r²SCAN gives HgZnP2O7 (C2) an average electron effective mass of 0.50 m_e.
r²SCAN predicts that Mn₄SnTi₅ (P4/mmm) has a theoretical density of 6.10 g cm⁻³.
r2SCAN+U gives Mn₂O₈Ti₃ (C2/m) (at 300 K) a third-order force as a percentage of the second-order force for classical thermal displacements of 14, a 100 × τ_4ph⁻¹/τ_total⁻¹ for heat-carrying modes of 11 and a percent of lattice heat conduction due to interband phonon tunneling of 17.
r²SCAN gives Ba2Sr3Al6 (P-6m2) a bulk modulus of 33.4 GPa.
r²SCAN predicts that the (110) surface of TiCo2Ge (Fm-3m) (6.1 Å film) (remark: doubtful) has an E_vac − EF of 4.37 eV.
DD-PBE0 gives C₆PbSi₅ (Pmm2) a calculated direct band gap of 1.474 eV.
r²SCAN predicts that Cu₃Se₄Zr (Amm2) has a R at λ = 450 nm of 32 %, a R at λ = 550 nm of 40 %, a R at λ = 633 nm of 39 % and a R at λ = 650 nm of 38 %.
r2SCAN+U gives MgCoSnF6 (P312) a magnetization M of 0.00 μ_B/atom.
r²SCAN predicts that Cu₂Pt₈Sn (C2/m) has an interband imaginary permittivity ε″ at 0.5 eV of 108, an interband imaginary permittivity ε″ at 0.75 eV of 83, an interband imaginary permittivity ε″ at 1 eV of 61, an interband imaginary permittivity ε″ at 1.25 eV of 51, an interband imaginary permittivity ε″ at 1.5 eV of 43 and an interband imaginary permittivity ε″ at 2 eV of 25.
EV93 predicts that Cd₂HgS₂Se (R3m) has a calculated direct band gap of 0.654 eV.
r²SCAN predicts that B₂Ca₃Pt₉Si (P3̄m1) has an average Bader charge of Ca of 1.44 e, an average Bader charge of Pt of -0.66 e, an average Bader charge of Si of 1.11 e and an average Bader charge of B of 0.25 e.
r2SCAN+rVV10 gives BrCl₂Cs₂IPb (I4mm) an in-plane electron effective mass m*ab of 0.29 m_e and an electron effective mass me* along the c direction of 2.7 m_e.
r²SCAN gives Au₃In₃Sb (R3̄) a Vzz at the In nucleus of 9.97 ×10²¹ V/m², a quadrupole asymmetry parameter for indium of 0.52, an In quadrupolar coupling constant CQ (absolute value) of 186 MHz, a frequency of the uppermost In NQR line of 30.3 MHz, a Vzz at the Sb nucleus of -14.1 ×10²¹ V/m² and a quadrupole asymmetry parameter for antimony of 0.00.
r2SCAN with HSE06 band edges predicts that a fluorine-on-selenium substitution in S₂SeZn₃ (Cc) (in the growth that favours it most) has a defect formation enthalpy with the Fermi energy at midgap of 1.12 eV.
r2SCAN+rVV10 gives AuCsSe₃Si (C2/m) a mean Cs Bader volume of 39.7 Å3, a mean Au Bader volume of 31.8 Å3, a mean Si Bader volume of 8.3 Å3 and a mean Se Bader volume of 35.5 Å3.
HSE06 predicts that Mn5Si2Al (I4/mmm) (remark: doubtful: it relaxed to a cell whose proportions differ from the given one's by over 8%) has a magnetization M of 2.43 μ_B/atom.
r²SCAN predicts that Al₁₁CoY (C2/m) has a modulus of elasticity in shear of 43.5 GPa, an E-modulus of 114 GPa, a Poisson's ratio ν of 0.31, a theoretical density of 3.49 g cm⁻³, a bulk modulus of 95.8 GPa and a universal anisotropy index A^U of 0.47.
PBE predicts that NaCl-type barium sulphide has a cell volume per atom of 33.3 A^3/atom. Experiment gives BaS (Fm-3m) a volume of 32.58 Å³/atom (diffraction).
PBEsol predicts that CuIrW (I4mm) has a cell volume per atom of 13.8 A^3/atom.
r²SCAN gives AuInS₃Zr (Cmcm) an electron effective mass along the a axis of 0.18 m_e, an electron mass parallel to the b-axis of 0.38 m_e and an electron effective mass me* along the c direction of 0.52 m_e.
r2SCAN+rVV10 gives GeNiTe₄ (P2/m) a formation energy of -0.06 eV per atom.
r²SCAN gives AlB₈Ta₃ (P6/mmm) a R at λ = 450 nm of 50 %, a R at λ = 550 nm of 57 %, a R at λ = 633 nm of 62 % and a R at λ = 650 nm of 62 %.
r²SCAN gives the (100) surface of CsCl-type CaPd (Pm3̄m) (a half layer of Pd termination above Ca) an outward displacement of the outermost Pd atoms relative to the slab centre of -0.43 Å.
HSE06 predicts that CdBe3S3Se (Pmm2) (+1.5% uniaxial strain along [100]) (remark: without LO-TO splitting) has a maximum zone-center phonon frequency (no LO-TO splitting) of 614 cm⁻¹.